Computed values

According to r2SCAN meta-GGA, Th2PuP3 (space group Immm) has an energy above the ground-state hull of 8 meV per atom, a cohesion energy of 5.91 eV/atom, a D(E_F) of 0.50 per eV per atom, a bare electronic specific heat coefficient γ of 7.08 mJ/(mol K²), a ρ of 8.92 g/cm³ and a formation energy E_f calculated with spin–orbit coupling (SOC) of -1.691 eV/atom. According to r2SCAN meta-GGA, ScFe4Ga8 (space group I4/mmm) has an energy above the ground-state hull of 38 meV per atom, a cohesion energy of 3.71 eV/atom, a D(E_F) of 0.46 per eV per atom, a bare electronic specific heat coefficient γ of 14.3 mJ/(mol K²) and a ρ of 7.32 g/cm³. At the r2SCAN+rVV10 level, Ca4InN (space group Cmcm) shows an energy above the ground-state hull of 13 meV per atom, a cohesion energy of 3.43 eV/atom, a D(E_F) of 0.35 per eV per atom, a bare electronic specific heat coefficient γ of 4.92 mJ/(mol K²) and a ρ of 3.04 g/cm³. At the r2SCAN+U level, Ag2FeF6 (space group C2/m) shows an energy above the ground-state hull of 39 meV per atom, a D(E_F) of 0.44 per eV per atom, a bare electronic specific heat coefficient γ of 9.36 mJ/(mol K²) and a ρ of 5.22 g/cm³. At the r2SCAN meta-GGA level, LaP2Pd5 (space group Immm) shows an energy above the ground-state hull of 38 meV per atom, a cohesion energy of 4.73 eV/atom, a D(E_F) of 0.48 per eV per atom, a bare electronic specific heat coefficient γ of 9.04 mJ/(mol K²) and a ρ of 8.99 g/cm³. At the r2SCAN meta-GGA level, YRhSn2 (space group Cmcm) shows an energy above the ground-state hull of 5 meV per atom, a cohesion energy of 4.79 eV/atom, a D(E_F) of 0.38 per eV per atom, a bare electronic specific heat coefficient γ of 3.56 mJ/(mol K²), a ρ of 8.19 g/cm³ and a formation energy E_f calculated with spin–orbit coupling (SOC) of -0.763 eV/atom. According to PET-OMat, harmonic, on a structure that the potential relaxed and DFT didn't, TiIn2Sn (space group Pbam) has an upper-to-lower edge frequency ratio of the lowest phonon band gap (machine-learning potential, 1 if no gap) of 1, a zero-point energy from a machine-learned potential of 22.1 meV per atom and a S_vib (298 K, MLIP) of 166.8 J/(mol K). At the r2SCAN+rVV10 level, mackinawite (FeS) (space group P4/nmm) shows a density at room temperature of 3.92 g/cm³, a static-lattice bulk modulus of 26 GPa, a bulk modulus at 0 K of 25 GPa, a bulk modulus at room temperature of 24 GPa, a Cp at room temperature of 44.6 J/(mol K) and a specific heat capacity at room temperature of 0.508 kJ/(kg K). Measurements on it find a density of 4.3 g/cm³ (mackinawite, natural mineral, minor Ni, calculated from X-ray cell). Measurements on FeS (P-62c) find a bulk modulus of 73 GPa (300 K, compression data). Measurements on FeS (α, iron-rich pyrrhotite) find a heat capacity of 50.5 J/(mol K). At the r2SCAN meta-GGA level, Ag4Ca5Pt (space group P4/mmm) shows an energy above the ground-state hull of 36 meV per atom, a cohesion energy of 3.18 eV/atom, a D(E_F) of 0.63 per eV per atom, a bare electronic specific heat coefficient γ of 14.8 mJ/(mol K²), a ρ of 5.72 g/cm³ and a formation energy E_f calculated with spin–orbit coupling (SOC) of -0.406 eV/atom. At the r2SCAN meta-GGA level, AgInMg2S4 (space group Cm) shows a vibrational contribution to the entropy at 50 K of 40.0 J/(mol K), a vibrational contribution to the entropy at 100 K of 94.4 J/(mol K), a vibrational contribution to the entropy at 200 K of 188.0 J/(mol K), a vibrational contribution to the entropy at 298 K of 256.0 J/(mol K), a vibrational contribution to the entropy at 600 K of 388.0 J/(mol K) and a vibrational contribution to the entropy at 1000 K of 488.0 J/(mol K). According to r2SCAN+rVV10, a-SiC:H (24 at.% Si, 70 at.% C and 6 at.% H, 2.014 g/cm3) (remark: a learned potential made the glass) has a vibrational entropy at room temperature of 1.155 k_B per atom and a phonon zero-point energy of 137 meV per atom. According to r2SCAN meta-GGA, Cu4Sb4Sr3 (space group Immm) has an energy above the ground-state hull of 67 meV per atom, a cohesion energy of 3.45 eV/atom, a D(E_F) of 0.14 per eV per atom, a bare electronic specific heat coefficient γ of 3.7 mJ/(mol K²), a ρ of 6.51 g/cm³ and a formation energy E_f calculated with spin–orbit coupling (SOC) of -0.617 eV/atom. At the PBEsol+DMFT level, TiRhCoTl (space group I-4m2) shows an electronic specific-heat coefficient γ of 25.540 mJ/(mol K²). According to r2SCAN+rVV10, ordered Sb2Se1.5S1.5 (space group Pmc2_1) has a heat capacity at constant volume (50 K) of 50.5 J/(mol K), a heat capacity at constant volume (100 K) of 88.0 J/(mol K), a heat capacity at constant volume (200 K) of 112.5 J/(mol K), a heat capacity at constant volume (298 K) of 119.0 J/(mol K), a heat capacity at constant volume (600 K) of 123.0 J/(mol K) and a heat capacity at constant volume (1000 K) of 124.0 J/(mol K). According to r2SCAN meta-GGA, Ca2Pt6Si3 (space group P-62m) has an energy above the ground-state hull of 71 meV per atom, a cohesion energy of 5.69 eV/atom, a D(E_F) of 0.33 per eV per atom, a bare electronic specific heat coefficient γ of 8.7 mJ/(mol K²), a ρ of 11.48 g/cm³ and a formation energy E_f calculated with spin–orbit coupling (SOC) of -0.909 eV/atom. At the PBEsol+DMFT level, GeNi2Zn2 (space group P-3m1) shows an electronic specific-heat coefficient γ of 5.785 mJ/(mol K²).